First-principles data

CmSiS3 [P2_1/c, #14] was studied in HSE, where its theoretical band gap equals 3.0 eV.
O6 Se1 Te1 [R-3, #148] (under uniaxial strain of +2.4% in the [0001] direction) was studied in DFT-LDA, where its theoretical band gap equals 0.9 eV.
Within r²SCAN, Al1 Ga1 Mg4 Pt2 [P-6m2, #187] is found to have a theoretical band gap of 0.0 eV.
Within HISS, the (001) facet of N1 O1 Sc2 [C2/c, #15] (thickness t = 6.7 Å) is found to have a theoretical band gap of 0.0 eV.
Within r²SCAN, PbTi13N13 [P4/nmm] is found to have a theoretical band gap of 0.0 eV.
When As2 Pd2 Sr1 (I4/mmm) is measured, the band gap is 0 eV (a metal, no gap). As2 Pd2 Sr1 [I4/mmm, #139] was studied in AM05, where its theoretical band gap equals 0.0 eV.
Within HSE, Ba1 Br5 Li1 Rb2 [Cmc2_1, #36] is found to have a theoretical band gap of 5.5 eV.
Within r²SCAN, B4 Mg1 Ni1 [Cmmm, #65] is found to have a theoretical band gap of 0.0 eV.
Within r²SCANh, the (010) surface of CdPbAsP [Cc] (4.3 Å film) is found to have a theoretical band gap of 1.5 eV.
Within r²SCAN, Ti6Ir7Ga16 [Fm-3m] is found to have a theoretical band gap of 0.0 eV.
As measured, Cl3 Hg1 Tl1 (Pnma) has a band gap of 2.74 eV (single crystal, 292 K, optical absorption edge). Cl3 Hg1 Tl1 [Pnma, #62] (based on the r²SCAN-rVV10 crystal structure) was studied in G0W0@r²SCAN, where its theoretical band gap equals 4.4 eV.
A (110) film of HfZrAg2 (about 7 Å thick, with Nb for the outermost Zr) was studied in HISS, where its theoretical band gap equals 0.0 eV.